DFT results

compound; space group; case; functional; remark; result; measured
AuBr₂Tl; I4/mcm, #140; -; r²SCAN+rVV10; -; volume 30.3 Å³/atom; -
AlSiTe3; R-3; -; derived from G0W0@r²SCAN (with r²SCAN's spin-orbit coupling added); -; computed mismatch between 2.3 eV and the gap by G0W0 with spin-orbit coupling 0.31 eV; -
χ-Co₃W; -; -; DFT-PBE; -; volume 11.6 Å³/atom; volume = 11.69 Å³/atom (diffraction)
Janus PtSSe; P3m1, #156; nanosheet, 3 layers; PBE+D3(BJ); -; cleavage energy 0.76 J/m2; -
Be₂CoCu; P4/mmm, #123; -; isotropic Eliashberg theory in PBEsol; -; superconducting temperature by isotropic Eliashberg theory 0.0 K; -
inverse perovskite AlCSc₃; -; -; LAK; doubtful; density of states within about 0.2 eV of the Fermi level 0.111 states/eV per atom; -
2H-silver cobaltite; -; -; PET-OMat-S+D3(BJ) (machine-learned potential); -; volume 10.9 Å³/atom; -
BO₃Rh; R3̄c, #167; -; DFT-PBE; -; "density 5.81 g/cm³; energy above competing phases 19 meV/atom; cohesive energy 5.79 eV/atom"; -
GaReV₆; Pm3̄, #200; -; DFT-r2SCAN; -; energy of formation -0.25 eV/atom; -
Ba₂NbO₄; I4/mmm, #139; -; r²SCAN+rVV10; -; "density 6.43 g/cm³; energy above competing phases 3 meV/atom; cohesive energy 6.32 eV/atom; states at Fermi level 0.29 per eV per atom"; -
AuLuSn; P6₃mc, #186; -; DFT-r2SCAN; -; volume 23.5 Å³/atom; AuLuSn (F-43m): volume = 23.58 Å³/atom (diffraction)
pseudobrookite magnesium dititanate; -; -; DFT-HSE06; -; computed least direct gap 4.53 eV; band gap = 3.6 eV (298 K)
CClY; C2/m, #12; -; PBE, from the Fermi surface; -; mean plasma frequency 3.65 eV; -
LuHgSeBr; Cmcm; -; r²SCAN+D4; -; mean electron mass 1.02 m_e; -
Al₃Co; P4/mmm, #123; -1.2% uniaxial strain along [100]; DFT-PBE; -; lowest optical phonon at the zone centre (negative if imaginary) 90.09 cm⁻¹; -
SrIr2; Fd-3m; +3% biaxial strain in the (001) plane, other dimensions held; DFT-PBEsol; -; "density of states within about 0.2 eV of the Fermi level 1.112 states/eV per atom; Drude plasma energy (mean over directions) 3.231 eV; Drude plasma energy (in the basal plane) 3.129 eV; Drude plasma energy (along c) 3.425 eV; resistivity times mean free path, ρλ (mean over directions) 13.68 10⁻¹⁶ Ω m²; resistivity times mean free path, ρλ (in the basal plane) 15.10 10⁻¹⁶ Ω m²"; -
KScSe₂; R3̄m, #166; -; r²SCAN+rVV10; -; "lowest optical vibration 114 cm⁻¹; highest vibration at Γ, with the longitudinal shift 299 cm⁻¹"; -
Co₂GaNb; P4/mmm, #123; -; DFT-PBEsol; -; elastic Debye temperature 448.2 K; -
GeTi; P6₃/mmc, #194; -; DFT (LDA); -; volume 20.2 Å³/atom; -
AuYbZn; Pnma, #62; (210)-oriented surface; RPBE; -; adsorption energy of H by RPBE -0.04 eV; -
Li₂W₂O₇ (lithium ditungstate); C2/m, #12; -; DFT-PBE; -; energy of formation -2.22 eV/atom; -
chromatite (calcium chromate(VI)); -; -; DFT-r2SCAN; -; "density 3.17 g/cm³; energy above competing phases -173 meV/atom; cohesive energy 5.35 eV/atom"; density = 3.12 g/cm³
Cu₂Nb₃S₆; Cm, #8; -; DFT-PBE; -; "density 5.08 g/cm³; energy above competing phases -5 meV/atom; cohesive energy 5.16 eV/atom; states at Fermi level 0.31 per eV per atom"; -
Al₂GaN₄Sc; P4mm, #99; +2% uniaxial strain along [001]; PBE0; -; computed smallest direct gap 2.624 eV; -
high-temperature hexagonal barium aluminum oxide; -; -; DFT-r2SCAN; -; "density 4.06 g/cm³; cohesive energy 6.26 eV/atom"; BaAl2O4 (P63): density = 3.99 g/cm³
CaN₄Pa₂; P2/m, #10; -; DFT-r2SCAN; -; volume 17.8 Å³/atom; -
MgNi₄Y; F4̄3m, #216; -; DFT-r2SCAN; -; "density 6.90 g/cm³; energy above competing phases -46 meV/atom; cohesive energy 4.41 eV/atom; states at Fermi level 0.60 per eV per atom"; -
CsNaFe2O4; Pma2; -; DFT-PBE; -; energy of formation -1.48 eV/atom; -
tetragonal lanthanum oxide fluoride; -; -3.6% uniaxial strain along [110], other dimensions held; DFT-PBEsol; -; "energy relative to the unstrained cell 15.27 meV/atom; uniaxial stress, positive in tension -8.364 GPa"; -
Hg₄Li; Im3̄m, #229; -; DFT-r2SCAN; -; "density 10.78 g/cm³; cohesive energy 0.80 eV/atom; states at Fermi level 0.287 per eV per atom"; -
GaAlN2; P-4m2; -; PET-OMAD-S (machine-learned potential); -; bulk modulus 187 GPa; -
CoFe₄MgO₈; C2/m, #12; -; G0W0@HSE06; -; "least direct gap within one spin by G0W0 from HSE06 2.63 eV; splitting of the conduction edge between the spins by G0W0 from HSE06 0.75 eV; band gap by G0W0 from HSE06 2.56 eV; splitting of the valence edge between the spins by G0W0 from HSE06 0.50 eV"; -